Computed values

According to DFT-LDA, a lead dopant on a silver site in a sheet of HfAg2Cl6 (substitution level 1/8) has a calculated highest occupied to lowest unoccupied eigenvalue gap of 0.000 eV.
At the r2SCAN+rVV10 level, C20H19N (#2) shows an electron density-of-states effective mass of 6.0 m_e, an effective DOS Nc (T = 300 K) of 3.7e+20 cm^-3, an E_CB2 − E_CB1 of 0.03 eV, an effective hole mass of 8.3 m_e, a hole DOS effective mass of 14 m_e and an effective density of states in the valence band at 300 K of 1.4e+21 cm^-3.
At the r2SCAN+rVV10 level, Rb8IBr4Cl3 (#166) shows an ab-plane hole mass of 8.8 m_e and a mh* along c of 3.2 m_e.
According to r2SCAN+rVV10 shifted to the HSE06 gap, LiTl2USe4 (P2/m) has a n∞ of 2.90, an electronic dielectric constant of 8.41, an index of refraction at 589 nm of 3.33, a long-wavelength Δn of 0.421, an optical anisotropy Δn (589 nm) of 0.518 and a photon energy hν at the 1 per micron onset of direct absorption of 1.64 eV.
At the DFT (r2SCAN) level, PdCaTe (#186) shows a modulus of elasticity in shear of 22.0 GPa, an E-modulus of 58.7 GPa, a Poisson ratio (ν) of 0.33, a D_calc of 6.30 g/cc, a bulk modulus of 50.6 GPa and an AU of 0.99.
At the DFT (r2SCAN) level, FeLi3N2 (#72) shows a TMF of 2690 K, a ΘCW of -3270 K, a spin-wave bandwidth of 326 meV and a max. magnon speed of 120 km s⁻¹.
According to DFT (r2SCAN), Al3Ru4Fe (#123) has a logarithmic volume derivative of the magnetic moment of 1.00 and a bulk modulus of 226 GPa.
According to HSE06+SOC, electrons in KCaP3O9 (P-6c2) has a S (300 K, doping 1e+18 cm⁻³) of -413 μV K⁻¹, a S (300 K, doping 1e+19 cm⁻³) of -220 μV K⁻¹ and a S (300 K, doping 1e+20 cm⁻³) of -72 μV K⁻¹.
At the r2SCAN+rVV10 level, Cs2LiCmAt6 (#225) shows a ΔE_hull of 13 meV atom⁻¹, a D_calc of 6.39 g/cc, a net magnetic moment of 0.00 μB per formula unit and a heat of formation with spin-orbit effects included of -1.256 eV atom⁻¹.
At the hybrid DFT (HSE06) level, TaMo2WO8 (#10) (+2.25% shear deformation between [100] and [001]) shows a density of states N(E) averaged over approximately EF ± 0.4 eV of 0.250 states/eV per atom.
At the DFT (r2SCAN) level, Al2Zn2Cu3 (#166) shows an unscreened Drude plasma energy of 8.25 eV, a lowest principal unscreened plasma frequency of 7.96 eV, an energy of the lowest plasmon mode of 14.26 eV, a plasmonic figure of merit −ε′/ε″ at 633 nm of 0.42, an αs (opaque sample) of 26 % and a daylight transmission at 10 nm thickness of 30 %.
At the DFT (r2SCAN) level, Ca2PtAg (P21/m) shows a per-atom electron population of the occupied Pt(5d) states of 9.5, an occupied Pt 5d band center relative to the Fermi level of -2.74 eV, a per-atom electron population of the occupied Ag(4d) states of 9.9 and an occupied Ag 4d band center relative to the Fermi level of -5.24 eV.
At the DFT (r2SCAN) level, a (110) slab of Mo2Nb2CN3 (#10) (12.7 Å thick film) shows a density of states N(E) averaged over approximately EF ± 0.2 eV of 0.452 states/eV per atom.
According to r2SCAN+rVV10, Ca2TlCs3Cl9 (#164) has a ΔHf of -2.29 eV atom⁻¹.
At the DFT (PBEsol) level, Ni12ScB6 (#36) shows a modulus of elasticity in shear of 90 GPa and an E-modulus of 237 GPa.
According to DFT (r2SCAN), CuZrSiP (#129) has a calculated band gap of 0.00 eV.
According to DFT (r2SCAN), Sn3La5Sr (#193) (remark: metallic, and in good metals electrons carry most of the heat) has a K/G of 1.83, a longitudinal wave velocity of 3.51 km s⁻¹, a transverse acoustic velocity of 1.97 km s⁻¹, an average speed of sound of 2.19 km s⁻¹, a Debye temperature of 204 K and a minimum lattice contribution to the thermal conductivity of 0.40 W m-1 K-1.
When CuWO4 (P-1) is measured, the ordered moment is 0.67 μB (for Cu). According to r2SCAN+U, CuWO4 (I41/a) has a maximum atomic magnetic moment μ_max of 0.72 Bohr magnetons, a μ0M of 0.00 T and an E(lowest non-FM order) − E(FM) of -2 meV per magnetic atom.
At the DFT (PBEsol) level, Rh4Zr4Sb3As (#215) (remark: doubtful) shows an electron effective mass m* of 2.20 m_e.
At the DFT (PBEsol) level, SnZn3S2Se2 (#65) shows a volume of 18.9 Å³ per atom.
According to DFT (r2SCAN), Rb2Al2Si3O10 (Fdd2) has an average on-site force constant of Rb of 26 N/m, an average on-site force constant of Al of 474 N/m, an average on-site force constant of Si of 777 N/m and an average on-site force constant of O of 352 N/m.
At the DFT (PBEsol) level, Sc3CuO6 (P-1) (+3% biaxial strain in the (010) plane) shows an energy difference ΔE with respect to the unstrained lattice of 19.25 meV atom⁻¹ and an average in-plane normal stress (+ tensile, − compressive) of 9.197 GPa.
According to DFT (PBEsol), the (100) surface of Sn5SSe4 (I4/mmm) (4.2 Å film) has a mean distance to the closest neighbouring atom of 2.718 Å, a separation of the film's two opposite outermost atomic planes of 3.009 Å and a minimum distance between any two atoms of 2.636 Å.
At the DFT (r2SCAN) level, ScNiLaS3 (#11) shows a per-atom electron population of the occupied S(3p) states of 4.7 and an occupied S 3p band center relative to the Fermi level of -4.59 eV.